Computed values

Q: What does r2SCAN give for FePd₄Ni₄ (space group I4/mmm) ((110) in-plane biaxial strain of +3%)?
A: The calculated E_gap is 0.0 eV.

Q: What does r2SCAN+rVV10 give for Cu₂CdSnTeSe₃ (space group Cm)?
A: The bulk/shear modulus ratio is 2.87, the speed of longitudinal sound waves is 3.86 km s⁻¹, the transverse speed of sound is 1.89 km s⁻¹, the average speed of sound is 2.12 km s⁻¹, the Debye temperature is 214 K and the lower limit of lattice thermal conductivity is 0.49 W m-1 K-1.

Task: estimate the r2SCAN+U result for Li4Fe2O5 (space group Cmmm).
Answer: calculated smallest direct band-gap energy Eg,dir 2.56 eV

Task: estimate the r2SCAN result for Mg₂RhPt (space group P4/mmm).
Answer: N_4d(EF) of Rh in states/(eV·Rh atom) 0.47 and N_5d(EF) of Pt in states/(eV·Pt atom) 0.22

Q: What does r2SCAN+U give for Mg₁₄NiVO₁₆ (space group P4/mmm) (T = 300 K)?
A: The third-order force as a percentage of the second-order force for classical thermal displacements is 13 and the Γ_4ph as a percentage of Γ_total for heat-carrying phonons is 4.

Task: estimate the r2SCAN result for MnPd₄Zn₅ (space group P4/mmm).
Answer: calculated E_gap 0.0 eV

Task: estimate the r2SCAN result for Sr₂YZn₆ (space group P6/mmm).
Answer: n(Y 4d) per atom summed over filled states 2.5, EF-referenced center of mass of the occupied Y 4d partial DOS -1.79 eV, n(Zn 3d) per atom summed over filled states 10 and EF-referenced center of mass of the occupied Zn 3d partial DOS -7.31 eV

Q: What does r2SCAN+rVV10 give for SnSe₂ (space group I4̄2d) (T = 600 K)?
A: The κL along a is 0.53 W m-1 K-1, the κL along b is 0.53 W m-1 K-1 and the c-axis phonon thermal conductivity kph is 0.90 W m-1 K-1.

Task: estimate the an estimate of Ce³⁺'s light (PBEsol ΔSCF and a learned potential's force constants) result for La₂YB₃O₉ (space group C2/c).
Answer: estimated Ce³⁺ Stokes shift 0.16 eV and est. emission FWHM per band (Ce³⁺ doublet, 300 K) 173 meV

Q: What does MS1 give for a neutral Nb vacancy (site 2 of 3) in SrNb7O9 (space group P4/mmm) (34-atom cell)?
A: The mean density of states in a window of roughly ±0.4 eV centred on EF is 0.209 states/eV per atom.

Task: estimate the HSE06+D3 result for a sheet of Hf3ZrTiSe10 (space group Cm) (1 layer).
Answer: cleaving energy 0.3 J m⁻²

Q: What does HSE06 give for HfPdIn (space group Cmcm)?
A: The mean density of states in a window of roughly ±0.2 eV centred on EF is 0.447 states/eV per atom.

Q: What does r2SCAN give for NaBH₄ (space group P4₂/nmc)?
A: The G is 12.2 GPa, the Young's modulus (Y) is 31.0 GPa, the Poisson's ratio ν is 0.27, the theoretical density is 1.17 g/cm³, the bulk modulus −V(∂P/∂V) is 22.2 GPa and the universal anisotropy index A^U is 0.51.
Experiment gives it a bulk modulus of 22.2 GPa (tetragonal). Experiment gives NaBH4 (Fm-3m) a density of 1074 kg/m³ (298 K).

Task: estimate the r2SCAN result for PbGaIO₆ (space group P312).
Answer: energy above the hull (EAH) 0.0 meV atom⁻¹, cohesive energy 3.74 eV per atom, theoretical density 6.64 g/cm³ and formation energy E_f calculated with spin–orbit coupling (SOC) -1.028 eV per atom

Task: estimate the r2SCAN result for Sr₃Ir₂O₇ (space group P2/c).
Answer: formation energy from the elements -2.0 eV per atom

Task: estimate the AM05 result for P_{Ga}× (4-fold site) in Ga₂Al₄N₃P₃ (space group Cm) (supercell size: 24 atoms, reference: pure elements) (remark: doubtful: it includes the strain energy of another functional's geometry).
Answer: E_f 2.0 eV

Task: estimate the r2SCAN+rVV10 result for C20H28AuS6 (space group P-1).
Answer: minimum carbon–hydrogen bond distance d_min 1.09 Å, C–C nearest-neighbor distance 1.38 Å, minimum carbon–sulfur bond distance d_min 1.71 Å and minimum gold–sulfur bond distance d_min 2.31 Å

Q: What does r2SCAN give for Ca₂PtO₄ (space group Pbam) (T = 600 K)?
A: The κ_lat is 7.5 W m-1 K-1, the isotopically pure lattice thermal conductivity is 7.6 W m-1 K-1, the lattice thermal conductivity at a crystallite size of 100 nm is 5.6 W m-1 K-1, the phonon thermal diffusivity Dph is 2.4 mm²/s, the CV is 3.09 MJ/(m³ K) and the heat-capacity-weighted mean anharmonic linewidth relative to frequency (%) is 2.5.

Task: estimate the HSE06+BSE result for t-ZrO₂ (+2.25% [001]/[110] shear strain).
Answer: index of refraction n at a wavelength of 589 nm accounting for electron-hole attraction 2.351
In experiments on ZrO2 (tetragonal, P42/nmc), the refractive index is 2.05 (film, visible region, approximate).

Q: What does r2SCAN give for Mn₄Zn₉ (space group I4̄3m)?
A: The minimum manganese–zinc bond distance d_min is 2.59 Å and the Zn–Zn nearest-neighbor distance is 2.60 Å.

Q: What does r2SCAN+D3(BJ) give for PtTe (space group R3̄m)?
A: The minimum optical phonon frequency ω_min at the Γ point (imaginary modes negative) is 88.29 cm⁻¹.

Q: What does r2SCAN with HSE06 band edges give for interstitial H in CaSnF6 (space group R-3) (in the growth that favours it most)?
A: The defect formation energy at mid-gap is 0.35 eV.

Task: estimate the r2SCAN result for CuMg₂IrO₆ (space group P1).
Answer: first-order pressure coefficient of the electronic gap -17.9 meV/GPa, calculated slope of Eg versus the natural logarithm of volume 2.62 eV, calculated V(∂Eg^dir/∂V) 3.29 eV, d(log moment)/d(log volume) 0.68 and bulk modulus −V(∂P/∂V) 147 GPa

Q: What does PBEsol give for Sc₄LiAg₃ (space group P4/mmm)?
A: The compression modulus is 68 GPa.

Task: estimate the r2SCAN result for Au₂InGa (space group C2/m).
Answer: average volume of gold atoms by Bader partitioning 25.1 Å3, average volume of indium atoms by Bader partitioning 19.1 Å3 and average volume of gallium atoms by Bader partitioning 14.0 Å3

Task: estimate the PET-OMat-S (machine-learned potential) result for ZrWMo2Si8 (space group P4/mmm).
Answer: Hill-averaged shear modulus GH 132.7 GPa, E_VRH 319.4 GPa, elastic stiffness coefficient c11 304.0 GPa, elastic stiffness coefficient c12 132.2 GPa, elastic stiffness coefficient c13 85.12 GPa and elastic stiffness coefficient c33 406.0 GPa

Q: What does r2SCAN+rVV10 with dielectric-dependent hybrid r2SCAN band edges give for the tetragonal InGaAs₂ (112) [zincblende (110)]/tetragonal ZnSnP₂ (110) heterointerface, lattice match 3 (remark: not checked against measurements)?
A: The VBM of InGaAs₂ relative to ZnSnP₂ is 0.43 eV and the CBM of InGaAs₂ relative to ZnSnP₂ is -0.76 eV.

Task: estimate the SevenNet-0 (machine-learned potential) result for Ba₃Sr₃As₂PBr₃ (space group Cm) ((010) in-plane biaxial strain of +3.6%).
Answer: total energy per atom referenced to zero strain 9.799 meV atom⁻¹ and ⟨σ∥⟩ (tension positive) 1.062 GPa

Task: estimate the HSE06 result for HoAlF6 (space group Fm-3m) (remark: 4f levels left out).
Answer: calculated E_gap 9.5 eV

Task: estimate the r2SCAN result for CoNi (space group P6̄m2).
Answer: formation energy from the elements 0.0 eV per atom

Q: What does B3LYP give for CaO?
A: The modulus of elasticity in shear (isotropic) is 78.2 GPa, the tensile modulus (isotropic) is 190 GPa, the isotropic Poisson ratio ν is 0.215, the elastic stiffness coefficient c11 is 210 GPa, the elastic stiffness coefficient c12 is 61.4 GPa and the elastic stiffness coefficient c13 is 61.4 GPa.
In the lab, CaO (Fm-3m) shows a shear modulus of 81 GPa (rock salt, 298 K, Hill average of single-crystal constants, ultrasonic pulse), a Young's modulus of 181 GPa (polycrystal, 273 K), a Poisson's ratio of 0.21 (polycrystal, 298 K), a C11 of 223 GPa (NaCl type, single crystal, 298 K, adiabatic) and a C12 of 59 GPa (NaCl type, single crystal, 298 K, adiabatic).

Task: estimate the r2SCAN+rVV10 with HSE06 band edges result for C on O's site in PdSeO3 (space group C2/m) (site 4i at 0.11 0 0.87).
Answer: ZPL (h⁺ capture at q = -1) 1.30 eV, relaxation energy for hole capture in charge state -1 0.10 eV, photoluminescence peak energy for radiative recombination of a valence-band hole with the defect in charge state -1 1.21 eV and photoluminescence linewidth at room temperature for recombination of a valence-band hole with the defect in charge state -1 0.17 eV